Task: estimate the r²SCAN result for VO(AsO4) in P2_1/c, No. 14.
Answer: C44 31.8 GPa, C55 52.7 GPa, C66 24.7 GPa, C15 -13.5 GPa, C25 0.5 GPa and C35 12.9 GPa

Q: What does r²SCAN give for a neutral O vacancy (VO) in Sc2O2(SeO3) in P2_1/c, No. 14 (in the oxygen-rich limit, 4e position at fractional coordinates 0.45, 0.65, 0.1)?
A: The defect formation energy without geometry optimisation is 3.30 eV and the change in net magnetic moment is 0.0 Bohr magnetons.

Task: estimate the r2SCAN+rVV10 result for amorphous As48Te52 (remark: a learned potential made the glass).
Answer: specific mass 5.34 g/cc

Task: estimate the r²SCAN result for Ir3PdGe4 in Pm, No. 6.
Answer: dNN(Ir–Ge) 2.45 Å and dNN(Pd–Ge) 2.48 Å

Task: estimate the r²SCAN result for LiEu2Fe2N3 in C2/c, No. 15.
Answer: Vzz at the Li nucleus -0.39 ×10²¹ V/m², asymmetry parameter of the electric field gradient at Li 0.12, Li quadrupolar coupling magnitude 0.373 MHz, frequency of the uppermost Li NQR line 0.187 MHz, Vzz at the Eu nucleus -12.7 ×10²¹ V/m² and asymmetry parameter of the electric field gradient at Eu 0.67

Task: estimate the vdW-DF-cx result for ScNbO4 in C2/m, No. 12 (remark: doubtful: it includes the strain energy of another functional's geometry).
Answer: formation energy per atom -3.28 eV per atom

Q: What does HSE06+BSE give for RbK2LaCl6 in R3, No. 146 (uniaxial strain ε = +1.5% along [0001]) (remark: doubtful)?
A: The binding energy of the first direct exciton is 2.368 eV, the lowest dipole-allowed exciton energy is 5.080 eV and the refractive index at λ = 589 nm from the Bethe–Salpeter equation is 1.689.

Q: What does r2SCAN+rVV10 with HSE06 band edges give for orthorhombic Bi2S3 (100) with a rhombohedral RbLaO2 (10-14) overlayer?
A: The valence-band edge of RbLaO2 above that of Bi2S3 is -0.300 eV and the conduction-band edge of RbLaO2 above that of Bi2S3 is 2.82 eV.

Task: estimate the r²SCAN result for MoAgSi2 in P4/nmm.
Answer: V/N 14.8 Å³/atom

Q: What does r²SCAN give for MgHf2Nb in P4/mmm, No. 123?
A: The imaginary part of the interband dielectric function at 0.5 eV is 54, the imaginary part of the interband dielectric function at 0.75 eV is 30, the imaginary part of the interband dielectric function at 1 eV is 29, the imaginary part of the interband dielectric function at 1.25 eV is 24, the imaginary part of the interband dielectric function at 1.5 eV is 23 and the imaginary part of the interband dielectric function at 2 eV is 17.

Task: estimate the r2SCAN+rVV10 result for Cs2Ag2ZrTe4 in C222, No. 21.
Answer: V/N 36.2 Å³/atom
In the lab, it shows a volume of 35.74 Å³/atom (diffraction).

Task: estimate the HSE06 result for CaCd2Sb2 in P-3m1, No. 164.
Answer: calculated smallest direct gap 0.82 eV